Task: estimate the r²SCAN result for hexagonal K2SiF6 (space group P63mc).
Answer: ρ 2.95 g/cm^3, energy relative to competing phases -73 meV/atom and cohesive energy of the solid 4.71 eV atom⁻¹
In the lab, K2SiF6 (hieratite, Fm-3m) shows a density of 2.665 g/cm³.

Task: estimate the r²SCAN result for ThPt3 (space group Pm-3m).
Answer: elastic stiffness coefficient c44 40.33 GPa, Poisson's ratio (Hill) 0.389, aggregate compressional wave velocity VP 3.708 km/s, transverse acoustic velocity vT in polycrystalline form 1.583 km/s and Debye characteristic temperature from elastic data 200.5 K

Task: estimate the r2SCAN+U result for BaGdMo2O6 (space group P-1, #2).
Answer: maximum magnetic moment on an individual atom 6.87 Bohr magnetons, magnetization 0.53 T and E(lowest non-FM order) − E(FM) -46 meV per magnetic atom

Q: What does r2SCAN+U give for MgMn(CO3)2 (space group P2/c, #13)?
A: The ρ is 3.37 g/cm^3 and the energy relative to competing phases is 5 meV/atom.

Q: What does r²SCAN give for Pt (space group Fm-3m, #225) (biaxially strained by +3% in the (001) plane)?
A: The (ρλ)_ab is 3.809 10⁻¹⁶ Ω m², the c-axis resistivity–mean free path product is 3.737 10⁻¹⁶ Ω m², the energy relative to the unstrained structure is 12.82 meV/atom and the ⟨σ∥⟩ (tension positive) is 4.145 GPa.

Task: estimate the VASP (PBEsol with hybrid band edges) result for niobium-doped WS2 with a dopant concentration of 10^20.64 cm⁻³, grown at 1100 °C and anion share 0.7.
Answer: base-10 logarithm of the hole concentration per cm³ 20.64, acceptor ionization energy 0.186 eV and supersaturation Δμ 0.140 eV

Q: What does phonons alone in PBEsol, at 300 K give for HfTaH4 (space group P4/mmm, #123)?
A: The electron mean free path at room temperature is 5.2 nm.

Task: estimate the r²SCAN result for SrCu2 (space group Imma, #74).
Answer: ρ 5.75 g/cm^3, energy relative to competing phases 72 meV/atom, cohesive energy of the solid 3.19 eV atom⁻¹ and DOS at the Fermi level 0.35 per eV per atom

Q: What does PBE+D3 give for CdSe (space group P63/mmc)?
A: The ΔHf is -0.5 eV atom⁻¹.
Experimentally, CdSe (α, P63mc) has a formation enthalpy of -146.2 kJ/mol (298.15 K, vapour pressure).

Q: What does GGA-PBEsol give for a (100) film of GeTe (about 12 Å thick, with Cd for the outermost Ge)?
A: The workfunction is 4.6 eV.

Task: estimate the r2SCAN+rVV10 result for EuBi2O4Cl (space group P4/mmm).
Answer: ρ 8.29 g/cm^3, energy relative to competing phases -92 meV/atom and cohesive energy of the solid 4.62 eV atom⁻¹

Q: What does r²SCAN give for Nb4Si2CN (space group P-3m1)?
A: The lowest zone-centre optic mode frequency (negative when imaginary) is 115.0 cm^-1.

Task: estimate the DFT-LDA result for a neutral V_B center in wurtzite BP (in the boron-rich limit, using a cell of 36 atoms).
Answer: defect formation enthalpy ΔHf 3.7 eV

Task: estimate the VASP (HSE06 on PBE+U geometries) result for the Sr–O complex in 10-nm-thick Ga18In18N36.
Answer: defect level (VBM = 0) 0.4000 eV and electron capture barrier 0.283 eV

Q: What does r²SCAN give for ScWN3 (space group Pna21, #33)?
A: The computed energy band gap is 1.6 eV.

Q: What does r2SCAN+U give for NaFe(AsO4)(OH) (space group Cc, #9)?
A: The volume is 11 Å³/atom.

Task: estimate the r2SCAN+rVV10 with independent particles and HSE06's gap, at long wavelengths result for LiCuZrS3 (space group Cmc21, #36) (gap: HSE06, wavelength: 589, thickness: 500).
Answer: long-wavelength refractive index (IPA) 2.84 and IPA birefringence Δn(0) in the static limit 0.394

Task: estimate the GGA-PBEsol result for Cu3Au-type PdCu3 (remark: without LO-TO splitting).
Answer: highest optical phonon frequency at Γ 250 cm^-1

Q: What does VASP (PBEsol) give for CuAlS2, doped with 10^18 cm⁻³ Be, grown at 950 °C with anion share 1 and copper share 0.75?
A: The supersaturation Δμ is -0.726 eV.

Task: estimate the r²SCAN result for KInI2 (space group R-3m, #166).
Answer: ρ 3.85 g/cm^3, energy relative to competing phases 28 meV/atom and cohesive energy of the solid 2.54 eV atom⁻¹

Task: estimate the HSE result for HfZrS6 (space group Pm).
Answer: computed minimum direct energy gap 2.01 eV

Task: estimate the GW (G₀W₀@PBE) result for NaCl-type SrS (uniaxial [111] strain of +2.4%).
Answer: computed energy band gap 3.9 eV
Experimentally, unstrained SrS (Fm-3m) has a band gap of 4.1 eV.

Q: What does GGA-PBEsol give for hexagonal CdTe?
A: The transverse acoustic velocity vT in polycrystalline form is 1.531 km/s and the Debye characteristic temperature from elastic data is 157.7 K.
Experimentally, CdTe (cubic, F-43m) has a Debye temperature of 160 K. Experimentally, CdTe (zincblende, F-43m) has a transverse speed of sound of 1.7 km/s (300 K).

Q: What does DFT-LDA give for neutral antisite vanadium on the magnesium sublattice (site 1 of 2) in Mg2GaVP4 (space group I-4, #82) (32-atom simulation cell, with respect to the elemental phases) (remark: doubtful: it includes the strain energy of another functional's geometry)?
A: The defect formation enthalpy ΔHf is 1.4 eV.